tetragonal RuPtCoAl₃ (P4mm), under biaxial strain of +3% in the (001) plane; r2SCAN; computed band gap 0.0 eV
rhombohedral Co₂NiAl₂ (R3m); HSE12; computed band gap 0.0 eV
cubic Mg₆TiO₈ (Fm3̄m), uniaxial strain ∥ [001]: -0.75%; r2SCAN; computed band gap 4.1 eV
orthorhombic caesium iodate(110) surface (Pmn2₁), 15.0 Å slab; HSE12s; computed band gap 4.8 eV; vs measured: bulk CsIO3 (R3m): band gap = 4.2 eV (powder)
BP₀.₄₇₆As₀.₅₂₄O₄ (I4̄), randomly substituted solid solution; HSE06; computed band gap 7.4 eV
orthorhombic Ce₂Si₇ (Cmmm); r2SCAN; computed band gap 0.0 eV
monoclinic Hf₂SnSiO₈ (P2/m); HSE06; computed band gap 4.0 eV
In3GaSe4 (P3m1), -2.4% uniaxial strain along [11-20]; PBE0@PBE; computed band gap 1.9 eV
Bi4GeTe7 (P-3m1), on the r2SCAN+rVV10 structure; HSE06; computed band gap 0.9 eV; vs measured: band gap = 0.22 eV (0 K)
tetragonal MgBeSi₂P₄ (I4̄); r2SCAN; computed band gap 1.6 eV
rhombohedral HgIn₄Sb₄S (R3m); PBE0; computed band gap 0.7 eV
orthorhombic CuAl (Amm2); PBEsol; computed band gap 0.0 eV; vs measured: CuAl (C2/m): band gap = 0 eV (metallic, no gap)